[DFT-PBEsol] rock-salt PbSe [Fm-3m], +3% uniaxial strain along [001] (remark: without LO-TO splitting): highest Γ-point phonon frequency = 56 cm⁻¹; vs measured: unstrained PbSe (Fm-3m): zone-centre TO phonon = 43.6 cm⁻¹ (far-infrared reflection)
[DFT (r2SCAN)] Cu2Ag2BaS3 [No. 63]: net magnetization = 0.00 μB per atom
[phonons alone in r2SCAN, at 300 K] Sn2PdCa [No. 63]: electron mean free path λ at 300 K (r2SCAN) = 9.8 nm
[PBEsol+U] ordered Mg0.5Zn0.5O [No. 187], -2% equibiaxial strain in (0001): volume = 10.3 A^3/atom
[hybrid DFT (HSE06)] TiZr2S6 [No. 162]: calculated bandgap energy = 1.34 eV
[r2SCAN+rVV10] La4O4Se3 [C2/m]: calculated density = 6.22 g/cm³, energy relative to the most stable decomposition products = -33 meV atom⁻¹, atomization energy per atom = 6.47 eV per atom; vs measured: La4O4Se3 (Amm2): density = 6.19 g/cm³ (single crystal, directly measured density)
[PBEsol on HSE06 bands with spin–orbit coupling] ordered In0.5Ga0.5N [No. 166], -3% equibiaxial strain in (0001) (remark: doubtful): component of the hole mobility tensor normal to the strained plane at 300 K = 33.30 cm²/Vs
[r2SCAN linear response] Mn3KAsTe2 [No. 71], transition: Néel: θCW (linear response) = -1907 K, magnon bandwidth from linear-response theory = 119 meV
[DFT-PBE] GaCaBa2 [No. 63]: heat of formation = -0.19 eV per atom
[r2SCAN+U] CsFeO2 [Pca21]: volume = 18.6 A^3/atom
[r2SCAN+D3(BJ)-ATM] wurtzite InN(10-10) surface [No. 186], d_slab = 6.1 Å: E_vac − E_VBM = 5.25 eV
[DFT (r2SCAN)] AlGaNAs [No. 156]: volume = 16.5 A^3/atom
[DFT (r2SCAN)] BaZnSbP [P4/nmm]: volume = 26.4 A^3/atom
[DFT-PBE] WSTe [No. 186], atomically thin sheet, 1-layer (remark: doubtful): surface electron affinity = 2.92 eV
[r2SCAN, from the Fermi surface] rhombohedral NiS: mean plasma frequency = 3.02 eV
[hybrid DFT (HSE06)] TlHgSi5As3 [No. 160]: calculated bandgap energy = 0.35 eV
[DFT (r2SCAN)] Cs2HfW(CN)6 [Fm-3m]: heat of formation = -0.44 eV per atom
[phonons alone in PBEsol, at 300 K] RuNi2LaB2 [No. 66]: electron MFP at 300 K = 9.0 nm
[DFT (r2SCAN)] LiGe2N3 [No. 36]: heat of formation = -0.45 eV per atom
[MACE-MPA-0+D3(BJ) (machine-learned potential)] InTe [No. 187], atomically thin sheet, 2 layers thick: cleaving energy = 0.30 J/m²
[hybrid DFT (HSE06)] PdK2Cl4 [No. 139]: calculated smallest direct band-gap energy Eg,dir = 3.24 eV; vs measured: PdK2Cl4 (P4/mmm): optical gap = 1.83 eV (single crystal, 8 K, optical absorption)
[HSE06@PBE] AlGaF6 [R-3], +1.5% biaxial strain in the (0001) plane: calculated min. direct gap = 7.973 eV
[DFT-PBEsol] B1 CdO, +0.75% equibiaxial strain in (111) (remark: doubtful): electronic density of states near the Fermi level (within about 0.2 eV) = 0.045 states/eV per atom
[DFT-PBE] SnCdAs2 [No. 33]: heat of formation = -0.13 eV per atom; vs measured: SnCdAs2 (I-42d): formation enthalpy = -0.157 eV/atom
[DFT-PBE] MoTiN [No. 156]: electronic density of states near the Fermi level (within about 0.2 eV) = 0.402 states/eV per atom, average Fermi velocity = 4.897 10⁵ m/s
[HSE06 under pressure (with r2SCAN's cells and pressures)] CdSiP2 [No. 122]: change in the lowest direct HSE06 energy gap per unit volumetric strain = 2.40 eV
[r2SCAN linear response, Monte Carlo] AlMnLiAs2 [No. 115]: AFM transition temperature T_N from linear-response Jij = 452 K
[r2SCAN, of the electrons alone, at long wavelengths] RbI2Br [No. 62]: refractive index anisotropy (Δn) = 0.680, refraction index = 2.088
[DFT (r2SCAN)] iodargyrite (AgI), under 1 GPa: volume = 34.4 A^3/atom; vs measured: AgI (P63mc) at ambient pressure: volume = 34.03 Å³/atom (diffraction)
[hybrid DFT (HSE06)] chalcopyrite In0.5Al0.5As: volume = 25.4 A^3/atom
[DFT-PBEsol] Cu3Ni [No. 187]: resistivity–mean free path product in the basal plane = 6.148 10⁻¹⁶ Ω m², ρλ along the c-axis = 11.23 10⁻¹⁶ Ω m²
[RPBE] ordered Ge0.5Si0.5O2 [No. 82] (remark: doubtful: it includes the strain energy of another functional's geometry): heat of formation = -1.97 eV per atom